With r²SCAN+U, we obtain for tavorite-type Fe(SO₄)F (C2/c) an AFM ordering temperature (TN) of 114 K, a mean-field ordering temperature of 228 K, a Curie–Weiss θ of -258 K, a magnon bandwidth of 25 meV, a spin-wave velocity vsw (maximum) of 12 km s⁻¹ and a smallest spin wave velocity of 2.2 km s⁻¹. Measurements on it find a Néel temperature of 100 K (by magnetic susceptibility) and a Curie-Weiss temperature of -194 K (fitted from 200 to 300 K, from the magnetic susceptibility, on a powder). With r²SCAN+U, we obtain for Na₅NiO₂(CO₃) (Pmm2) an AFM ordering temperature (TN) of 5.2 K, a mean-field ordering temperature of 13 K, a Curie–Weiss θ of -14 K, a magnon bandwidth of 6.9 meV and a spin-wave velocity vsw (maximum) of 4.1 km s⁻¹. Calculations on BaAg(SeO₃)₂ (C2/c) with r²SCAN yield an AFM ordering temperature (TN) of 60 K, a mean-field ordering temperature of 110 K, a Curie–Weiss θ of -116 K, a magnon bandwidth of 58 meV, a spin-wave velocity vsw (maximum) of 36 km s⁻¹ and a smallest spin wave velocity of 11 km s⁻¹. Calculations on MnScInSe₃ (Cmcm) with r²SCAN yield an AFM ordering temperature (TN) of 136 K, a mean-field ordering temperature of 296 K, a Curie–Weiss θ of -421 K, a magnon bandwidth of 36 meV and a spin-wave velocity vsw (maximum) of 22 km s⁻¹. With r²SCAN+rVV10, we obtain for C16H14CoN4O2S2 (P-1) an AFM ordering temperature (TN) of 2.3 K, a mean-field ordering temperature of 8.8 K, a Curie–Weiss θ of -7.0 K, a magnon bandwidth of 1.7 meV and a spin-wave velocity vsw (maximum) of 1.2 km s⁻¹. With r²SCAN+U, we obtain for SrNi₂TeO₆ (R3) an AFM ordering temperature (TN) of 25 K, a mean-field ordering temperature of 34 K, a Curie–Weiss θ of -20 K, a magnon bandwidth of 14 meV, a spin-wave velocity vsw (maximum) of 3.6 km s⁻¹ and a smallest spin wave velocity of 2.2 km s⁻¹. With r²SCAN+U+rVV10, we obtain for AcFe₂I₈ (Cm) an AFM ordering temperature (TN) of 24 K, a mean-field ordering temperature of 39 K, a Curie–Weiss θ of -48 K, a magnon bandwidth of 5.2 meV, a spin-wave velocity vsw (maximum) of 2.6 km s⁻¹ and a smallest spin wave velocity of 1.8 km s⁻¹. Calculations on HfCrCo (Imma) with r²SCAN (remark: With all its spins parallel, the crystal lies 117 meV per spin above this order in r2SCAN, which is far less than in the model. So its spins don't follow the model, and none of these values can be relied on) yield an AFM ordering temperature (TN) of 1080 K, a mean-field ordering temperature of 1770 K, a Curie–Weiss θ of -355 K, a magnon bandwidth of 462 meV, a spin-wave velocity vsw (maximum) of 96 km s⁻¹ and a smallest spin wave velocity of 64 km s⁻¹. Calculations on MnNbMoO₆ (P4₂nm) with r²SCAN+U yield an AFM ordering temperature (TN) of 145 K, a mean-field ordering temperature of 216 K, a Curie–Weiss θ of 5.5 K, a magnon bandwidth of 118 meV and a spin-wave velocity vsw (maximum) of 6.7 km s⁻¹. Calculations on GdBr₂Cl (C2/m) with r²SCAN+rVV10 yield an AFM ordering temperature (TN) of 3.0 K, a mean-field ordering temperature of 7.1 K, a Curie–Weiss θ of -7.3 K, a magnon bandwidth of 0.52 meV, a spin-wave velocity vsw (maximum) of 0.23 km s⁻¹ and a smallest spin wave velocity of 0.04 km s⁻¹. Calculations on KMnF₃ (Pnma) with r²SCAN+U yield an AFM ordering temperature (TN) of 82 K, a mean-field ordering temperature of 116 K, a Curie–Weiss θ of -125 K, a magnon bandwidth of 12 meV and a spin-wave velocity vsw (maximum) of 4.4 km s⁻¹. Measurements on it find a Néel temperature of 88 K. Measurements on KMnF3 (Pm-3m) find a Curie-Weiss temperature of -158 K. With r²SCAN, we obtain for SrCa₂IrO₆ (P2₁/c) an AFM ordering temperature (TN) of 37 K, a mean-field ordering temperature of 60 K, a Curie–Weiss θ of -117 K, a magnon bandwidth of 16 meV, a spin-wave velocity vsw (maximum) of 11 km s⁻¹ and a smallest spin wave velocity of 3.1 km s⁻¹. With r²SCAN+U, we obtain for Ba₂TiO₃F (P4/nmm) an AFM ordering temperature (TN) of 2.2 K, a mean-field ordering temperature of 5.5 K, a Curie–Weiss θ of -4.3 K, a magnon bandwidth of 3.5 meV and a spin-wave velocity vsw (maximum) of 1.5 km s⁻¹. Calculations on LiMn(SO4)(OH) (P21/c) with r²SCAN+U yield an AFM ordering temperature (TN) of 30 K, a mean-field ordering temperature of 72 K, a Curie–Weiss θ of -68 K, a magnon bandwidth of 7.7 meV and a spin-wave velocity vsw (maximum) of 2.8 km s⁻¹. With r²SCAN+U, we obtain for PbBiFeTiO₆ (Imm2) an AFM ordering temperature (TN) of 30 K, a mean-field ordering temperature of 42 K, a Curie–Weiss θ of -57 K, a magnon bandwidth of 5.0 meV, a spin-wave velocity vsw (maximum) of 3.5 km s⁻¹ and a smallest spin wave velocity of 1.4 km s⁻¹. Calculations on Ni₃TeO₆ (R3) with r²SCAN+U yield an AFM ordering temperature (TN) of 33 K, a mean-field ordering temperature of 55 K, a Curie–Weiss θ of -31 K, a magnon bandwidth of 20 meV and a spin-wave velocity vsw (maximum) of 3.5 km s⁻¹. In the lab, it shows a Néel temperature of 52 K (roughly, by magnetometry, on a single crystal) and a Curie-Weiss temperature of -49 K (from the magnetic susceptibility). With r²SCAN, we obtain for Ca2AcRuO6 (Pc) an AFM ordering temperature (TN) of 23 K, a mean-field ordering temperature of 41 K, a Curie–Weiss θ of -103 K, a magnon bandwidth of 9.2 meV, a spin-wave velocity vsw (maximum) of 5.1 km s⁻¹ and a smallest spin wave velocity of 3.2 km s⁻¹. Calculations on NiCo₃F₈ (P1) with r²SCAN+U yield an AFM ordering temperature (TN) of 24 K, a mean-field ordering temperature of 87 K, a Curie–Weiss θ of -87 K, a magnon bandwidth of 21 meV, a spin-wave velocity vsw (maximum) of 5.0 km s⁻¹ and a smallest spin wave velocity of 0.35 km s⁻¹. With r²SCAN+U, we obtain for SrMn2(PO4)2 (R-3) an AFM ordering temperature (TN) of 110 K, a mean-field ordering temperature of 285 K, a Curie–Weiss θ of -292 K, a magnon bandwidth of 29 meV, a spin-wave velocity vsw (maximum) of 9.6 km s⁻¹ and a smallest spin wave velocity of 0.44 km s⁻¹. Calculations on RuP (Pnma) with r²SCAN yield an AFM ordering temperature (TN) of 91 K, a mean-field ordering temperature of 152 K, a Curie–Weiss θ of 97 K, a magnon bandwidth of 502 meV and a spin-wave velocity vsw (maximum) of 83 km s⁻¹. With r²SCAN+rVV10, we obtain for Na2TcBr6 (P21/c) an AFM ordering temperature (TN) of 6.3 K, a mean-field ordering temperature of 18 K and a Curie–Weiss θ of -52 K. Calculations on RbLuMnSe3 (Cmcm) with r²SCAN yield an AFM ordering temperature (TN) of 119 K, a mean-field ordering temperature of 265 K, a Curie–Weiss θ of -340 K, a magnon bandwidth of 32 meV and a spin-wave velocity vsw (maximum) of 20 km s⁻¹. With r²SCAN, we obtain for Mn2ZrWO8 (Cmmm) an AFM ordering temperature (TN) of 85 K, a mean-field ordering temperature of 229 K, a Curie–Weiss θ of -274 K, a magnon bandwidth of 32 meV and a smallest spin wave velocity of 7.2 km s⁻¹. With r²SCAN, we obtain for GaV₂Te₄ (C2/m) an AFM ordering temperature (TN) of 302 K, a mean-field ordering temperature of 671 K, a Curie–Weiss θ of 612 K, a magnon bandwidth of 318 meV and a spin-wave velocity vsw (maximum) of 12 km s⁻¹. With r²SCAN, we obtain for Cr₂RhB₂ (Immm) an AFM ordering temperature (TN) of 1280 K, a mean-field ordering temperature of 1620 K, a Curie–Weiss θ of -1200 K, a magnon bandwidth of 343 meV and a spin-wave velocity vsw (maximum) of 110 km s⁻¹. With r²SCAN+U, we obtain for AgCo(SO₄)₂ (P1̄) an AFM ordering temperature (TN) of 12 K, a mean-field ordering temperature of 31 K, a Curie–Weiss θ of -19 K, a magnon bandwidth of 4.7 meV and a spin-wave velocity vsw (maximum) of 2.2 km s⁻¹. With r²SCAN+U, we obtain for LaFeO₂(O₂) (P1̄) an AFM ordering temperature (TN) of 15 K, a mean-field ordering temperature of 26 K, a Curie–Weiss θ of 20 K, a magnon bandwidth of 10 meV, a spin-wave velocity vsw (maximum) of 0.71 km s⁻¹ and a smallest spin wave velocity of 0.34 km s⁻¹. Calculations on Tl₂ReI₂Br₄ (C2/m) with r²SCAN+rVV10 yield an AFM ordering temperature (TN) of 24 K, a mean-field ordering temperature of 45 K, a Curie–Weiss θ of -92 K, a magnon bandwidth of 12 meV, a spin-wave velocity vsw (maximum) of 9.1 km s⁻¹ and a smallest spin wave velocity of 1.2 km s⁻¹. Calculations on Ta₂MoFe (P4/mmm) with r²SCAN (remark: With all its spins parallel, the crystal lies 7.2 meV per spin above this order in r2SCAN, which is far less than in the model. So its spins don't follow the model, and none of these values can be relied on) yield an AFM ordering temperature (TN) of 332 K, a mean-field ordering temperature of 409 K, a magnon bandwidth of 236 meV and a spin-wave velocity vsw (maximum) of 32 km s⁻¹. Calculations on La₂Fe₂Si₂B (C2/m) with r²SCAN (remark: The state that began with all its spins parallel has lost its moments, and lies 47 meV per spin above this order in r2SCAN, which is far less than parallel spins do in the model. So its spins don't follow the model, and none of these values can be relied on) yield an AFM ordering temperature (TN) of 296 K, a mean-field ordering temperature of 476 K, a Curie–Weiss θ of -790 K, a magnon bandwidth of 230 meV and a spin-wave velocity vsw (maximum) of 110 km s⁻¹. With r²SCAN+U, we obtain for Sr₂Mn₂SnO₈ (C2/m) an AFM ordering temperature (TN) of 13 K, a mean-field ordering temperature of 40 K, a Curie–Weiss θ of 33 K, a magnon bandwidth of 16 meV, a spin-wave velocity vsw (maximum) of 0.52 km s⁻¹ and a smallest spin wave velocity of 0.28 km s⁻¹. With r²SCAN, we obtain for Ti₄Nb₃Al (P4/mmm) (remark: The state that began with all its spins parallel has lost its moments, and lies 20 meV per spin above this order in r2SCAN, which is far less than parallel spins do in the model. So its spins don't follow the model, and none of these values can be relied on) an AFM ordering temperature (TN) of 481 K, a mean-field ordering temperature of 589 K, a Curie–Weiss θ of -340 K, a magnon bandwidth of 320 meV and a spin-wave velocity vsw (maximum) of 93 km s⁻¹.